With PBEsol, we obtain for the Ni-Cu compound NiCu3 (Pmmm) a λ of 0.091 and a conduction-electron mean free path at 300 K of 31.39 nm.
Calculations on PSCl (Cm) with r2SCAN+D4 yield a computed electronic band gap of 2.51 eV.
With r2SCAN+rVV10, we obtain for KZn2As2 (P-3m1) a total magnetic moment per atom of 0.00 μB/atom.
With derived from perturbation theory for the dielectric response (r2SCAN), we obtain for ZrCl4 (zirconium chloride) (P2_1/c) a largest principal refractive index of 1.94 and a largest principal component of the Born dynamical charge on zirconium of 5.31 e.
Calculations on the Pt-Sn-Bi compound Pt2Sn3Bi3 (R-3) with r2SCAN yield a calculated density of 10.18 g/cm^3, a decomposition energy ΔEd (compound minus competing phases) of 65 meV/atom, an atomisation energy per atom of 3.75 eV/atom and a density of states at the Fermi energy of 0.48 per eV per atom.
With r2SCAN, we obtain for the Sr-Cr-Bi compound SrCrBi (P4/nmm) an enthalpy of formation of -0.53 eV/atom.
Calculations on a neutral P-on-As antisite in GaAl2P2As (P3m1) (24-atom cell) with HSE06@PBE yield a computed largest gap near EF of 2.106 eV and a computed energy gap between occupied and unoccupied states of 2.106 eV.
With PBEsol+DMFT on the frontier bands at 600 K, paramagnetic, we obtain for rock-salt CoO (Fm-3m) (kelvin: 600) an Eg from paramagnetic frontier-band DMFT of 2.5 eV, a long-time local moment mz (frontier-band DMFT, PM phase) of 3 μ_B and an instantaneous local magnetic moment along one axis from DMFT on the frontier bands of 2.98 μ_B.
With PBEsol, we obtain for VTaC2 (vanadium tantalum carbide) (P-6m2) a lowest zone-centre optic mode frequency (negative when imaginary) of 253.1 cm⁻¹.
With r2SCAN with independent particles and r2SCAN's gap, where absorption reaches 1 per μm, we obtain for NaCa2BiH2 (sodium calcium bismuth hydride) (Cmcm) (remark: by direct transitions alone, 0.18 eV above the indirect gap) a photon energy at which the absorption coefficient reaches 1 μm⁻¹ of 1.93 eV.
Calculations on NaLiN2O6 (R-3) with PBE yield an enthalpy of formation of -0.96 eV/atom.
When unstrained CdTe (F-43m) is measured, the volume is 34.01 Å³/atom (diffraction). With bond-order (force field), we obtain for CdTe (cadmium telluride) (ε_biax = +1.5% in the (001) plane) an average volume per atom of 34.5 Å³ per atom.
Calculations on Hg3MoO6 (P-1) with r2SCAN+rVV10 yield a bulk modulus B of 49 GPa.
With r2SCAN, we obtain for Al2PAs (P3m1) (ε_biax = -1.2% in the (11-20) plane) an electron band mass of 0.32 mₑ.
Calculations on Ti2Cu2SiP (Pmc2_1) with isotropic Eliashberg theory in r2SCAN yield a Tc obtained from the isotropic Eliashberg equations with the r²SCAN functional of 0.0 K.
Calculations on NbTiCN (P3m1) (in the unit cell of NbWCN) with PBEsol yield a N(E) within ~0.2 eV of EF of 0.758 states/eV per atom, an avg. Fermi velocity vF of 2.469 10⁵ m/s, a free-carrier plasma energy averaged over all directions of 3.693 eV, an ab-plane unscreened plasma frequency of 4.022 eV, a ħω_p,c of 2.928 eV and an orientationally averaged ρλ figure of merit of 10.30 10⁻¹⁶ Ω m².
Calculations on a two-dimensional (2D) nanosheet of Hf3SSe5 (Cm) (1L) with PBE+D3(BJ) yield a cleavage energy Ecl of 0.42 J/m^2.
Calculations on LiScCu2Sb2 (lithium scandium copper antimonide) (R3m) with HSE06 yield an enthalpy of formation of -0.62 eV/atom.
Calculations on cubic ReO3 (under an applied pressure of 20 GPa) with SevenNet-0 (machine-learned potential) yield a lowest zone-centre optic mode frequency (negative when imaginary) of 86.12 cm⁻¹.
Calculations on RbNa2B3O6 (C2/c) with r2SCAN yield a calculated density of 2.76 g/cm^3, a decomposition energy ΔEd (compound minus competing phases) of 33 meV/atom and an atomisation energy per atom of 5.61 eV/atom.
With r2SCAN, we obtain for TiH (P4/nmm) a calculated density of 4.10 g/cm^3, an atomisation energy per atom of 3.86 eV/atom and a density of states at the Fermi energy of 0.62 per eV per atom.
Calculations on rhombohedral NaAsF6 (R-3) with r2SCAN yield a calculated density of 3.24 g/cm^3, a decomposition energy ΔEd (compound minus competing phases) of -184 meV/atom and an atomisation energy per atom of 3.74 eV/atom.
Calculations on Li2SrSiS4 (I-42m) with r2SCAN, averaged at 300 K yield a ⟨mh*⟩ of 0.90 mₑ.
Calculations on the W-Ni compound W3Ni (Pm-3m) with EAM (force field) yield an average volume per atom of 15.9 Å³ per atom.
In experiments on ZrC (Fm-3m), the formation enthalpy is -48.5 kcal/mol (298 K). Calculations on rock-salt ZrC with PET-OMat-S (machine-learned potential) yield an enthalpy of formation of -0.92 eV/atom.
With r2SCAN, we obtain for NaOs2Cl6 (sodium osmium chloride) (C2/m) a computed lowest direct bandgap of 0.51 eV.
In the lab, unstrained Sn (β-Sn, I41/amd) shows a highest zone-centre phonon of 132.5 cm⁻¹ (Γ5 mode, neutron scattering). Calculations on β-Sn (I4_1/amd) (ε_biax = +1.5% in the (001) plane) with GFN1-xTB (tight binding) (remark: without LO-TO splitting) yield a highest Γ-point phonon frequency of 195 cm⁻¹.
With HSE06, we obtain for AlAsO3 (Pnma) a computed electronic band gap of 4.85 eV.
Calculations on KLiZnO2 (potassium lithium zinc oxide) (I-4m2) with HSE06 yield a computed lowest direct bandgap of 3.93 eV, a calculated density of 3.55 g/cm^3 and a decomposition energy ΔEd (compound minus competing phases) of 27 meV/atom.
With r2SCAN, we obtain for KTaN2 (potassium tantalum nitride) (P4/nmm) a calculated density of 6.08 g/cm^3, a decomposition energy ΔEd (compound minus competing phases) of 103 meV/atom and an atomisation energy per atom of 5.61 eV/atom.
When Ga2AlN3 (alloy, P63mc) is measured, the band gap is 4.09 eV (film, photoluminescence peak). Calculations on S_N (next to 3 Al and 1 Ga) in Ga2AlN3 (gallium aluminum nitride) (P3m1) (1/12 substitution) with PBE yield a computed largest gap near EF of 1.455 eV and a computed energy gap between occupied and unoccupied states of 0.000 eV.
Calculations on Mo2S3 (molybdenum sulfide) (P2_1/m) with r2SCAN+rVV10 (remark: the magnetic order is undecided) yield a max. atomic moment of 0.10 μ_B, a magnetisation μ0M of 0.02 T, an absolute value of the spin polarization at EF of 31 % and an energy change from FM to the most stable non-FM ordering of 3 meV per magnetic atom.